* KCl: PET-OMAD-S (machine-learned potential) directionally averaged linear coefficient of thermal expansion (CTE) at 300 K 40.21 ppm/K, Grüneisen γ(300 K) 1.635, Cp(300 K) 51.50 J/(mol K), entropy at 298.15 K 84.20 J/(mol K); vs lab value: linear thermal expansion coefficient 36 10⁻⁶/K (293 to 333 K), Grüneisen parameter 1.6 (298.15 K, thermodynamic), heat capacity 50.8 J/(mol K) (293 K), standard entropy 19.7 cal/(mol K) (298 K)
* B1 NbC: GGA-PBEsol directionally averaged linear coefficient of thermal expansion (CTE) at 300 K 5.386 ppm/K, Grüneisen γ(300 K) 1.861, Cp(300 K) 37.34 J/(mol K), entropy at 298.15 K 34.12 J/(mol K); vs lab value: linear thermal expansion coefficient 6.7 10⁻⁶/K (fcc), heat capacity 37.32 J/(mol K) (300 K), standard entropy 35.1 J/(mol K) (298 K)
* marcasite-type RuTe2 in Pnnm: GGA-PBEsol lowest optical phonon frequency at Γ (imaginary shown as negative) 102.3 cm-1, directionally averaged linear coefficient of thermal expansion (CTE) at 300 K 6.900 ppm/K, Grüneisen γ(300 K) 1.491, Cp(300 K) 71.19 J/(mol K), entropy at 298.15 K 97.26 J/(mol K); vs lab value: RuTe2 (Pa-3): heat capacity 72.42 J/(mol K) (powder, 298.15 K, adiabatic calorimetry), standard entropy 94.95 J/(mol K) (powder, 298.15 K, adiabatic calorimetry)
* BiAgBa in P63/mmc: PET-OMAD-S (machine-learned potential) lowest optical phonon frequency at Γ (imaginary shown as negative) 28.27 cm-1, directionally averaged linear coefficient of thermal expansion (CTE) at 300 K 23.50 ppm/K, linear thermal expansion coefficient perpendicular to the c axis at 300 K 12.22 ppm/K, αc at 300 K 46.05 ppm/K, Grüneisen γ(300 K) 1.815, Cp(300 K) 76.71 J/(mol K)
* rock-salt MnO: harmonic phonons (r²SCAN+U, with PBE+U's Born charges) upper limit over lower limit of the lowest-frequency gap in the r2SCAN+U phonon spectrum (set to 1 without a gap) 1, zero-point energy (r2SCAN+U) 49.6 meV/atom, vibrational entropy at 298 K (r2SCAN+U) 46.0 J/(mol K), harmonic lattice specific heat at T = 298 K at the r²SCAN+U level 42.8 J/(mol K); vs lab value: standard entropy 60 J/(mol K) (cubic, 298 K), heat capacity 45.44 J/(mol K) (manganosite, 298 K)
* CsInSnTe4 in P2, element: In: PET-OMAD, harmonic (on a structure that the potential relaxed and DFT didn't) first phononic band gap edge ratio from a machine-learned interatomic potential (upper/lower, 1 when there is no gap) 1.33, EZP (ML potential) 17.1 meV/atom, MLIP vibrational entropy S_vib at 298 K 357.7 J/(mol K), MLIP harmonic CV(298 K) 170.8 J/(mol K), In phonon band center (MLIP) 114 cm-1, 1D u_rms (In, 298 K, ML potential) 0.163 angstrom
* rock-salt NaBr in Fm-3m, at 2 GPa: PET-OMAD-S (machine-learned potential) directionally averaged linear coefficient of thermal expansion (CTE) at 300 K 29.77 ppm/K, Grüneisen γ(300 K) 1.645, Cp(300 K) 50.32 J/(mol K), entropy at 298.15 K 80.68 J/(mol K); vs lab value: NaBr (B1, Fm-3m) at ambient pressure: standard entropy 86.82 J/(mol K) (298 K); NaBr (Fm-3m) at ambient pressure: heat capacity 51.38 J/(mol K) (298 K); NaBr (NaCl structure, Fm-3m) at ambient pressure: Grüneisen parameter 1.65 (from thermal data); NaBr (cubic, Fm-3m) at ambient pressure: linear thermal expansion coefficient 42.52 10⁻⁶/K (X-ray lattice constants)
* AlB3N4 in P-43m: GGA-PBE directionally averaged linear coefficient of thermal expansion (CTE) at 300 K 2.840 ppm/K, Grüneisen γ(300 K) 0.992, Cp(300 K) 89.68 J/(mol K), entropy at 298.15 K 45.520 J/(mol K)
* Pd7Ca4Ge6 in Im-3m, element: Pd: PBEsol, harmonic upper bound over lower bound of the lowest phononic bandgap from DFT-PBEsol (taken as 1 without a gap) 1, ZPE (PBEsol) 28.3 meV/atom, vibrational contribution to the entropy at T = 298 K from DFT-PBEsol 600 J/(mol K), average Pd vibrational frequency (PBEsol) 126 cm-1, PBEsol ⟨F⟩ of Pd 115 N/m, 1D u_rms (Pd, 0 K, PBEsol) 0.0385 angstrom
* CaAl2P2 in P63/mmc: a learned potential, harmonic, on a structure that the potential relaxed and DFT didn't first phononic band gap edge ratio from a machine-learned interatomic potential (upper/lower, 1 when there is no gap) 1, EZP (ML potential) 48.3 meV/atom, MLIP vibrational entropy S_vib at 298 K 117.0 J/(mol K)
* RhCaSi2 in Cmcm, element: Rh: a learned potential, harmonic, at constant volume, on a structure that the potential relaxed and DFT didn't MLIP harmonic CV(298 K) 89.6 J/(mol K)
* bcc Cr: PET-OMAD-S (machine-learned potential) directionally averaged linear coefficient of thermal expansion (CTE) at 300 K 8.617 ppm/K, Grüneisen γ(300 K) 1.925, Cp(300 K) 22.49 J/(mol K), entropy at 298.15 K 23.02 J/(mol K); vs lab value: linear thermal expansion coefficient 6 10⁻⁶/K (bcc), Grüneisen parameter 1.3, heat capacity 23.3 J/(mol K) (bcc, 293 K), standard entropy 23.77 J/(mol K)
* ZnCo4O8 in F-43m, double counting: following, kelvin: 600: PBEsol+DMFT at 600 K percentage of magnetic-ion-derived states at the poorer edge of the DMFT gap Eg, reported as 0 if Eg is zero or set by a wide band 0.0 %, electronic heat capacity coefficient by DMFT 82 mJ/(mol K²)
* Zn3V in Pm-3m, at 4 GPa: GGA-PBEsol lowest optical phonon frequency at Γ (imaginary shown as negative) 170.3 cm-1, directionally averaged linear coefficient of thermal expansion (CTE) at 300 K 10.83 ppm/K, Grüneisen γ(300 K) 1.664, Cp(300 K) 95.48 J/(mol K), entropy at 298.15 K 118.52 J/(mol K)
* Pa2SrO6 in P-3m1: PBEsol, harmonic upper bound over lower bound of the lowest phononic bandgap from DFT-PBEsol (taken as 1 without a gap) 1.05, ZPE (PBEsol) 58.1 meV/atom, vibrational contribution to the entropy at T = 298 K from DFT-PBEsol 196.2 J/(mol K)
* Al2NP in R-3m: GGA-PBEsol entropy at 298.15 K 81.20 J/(mol K)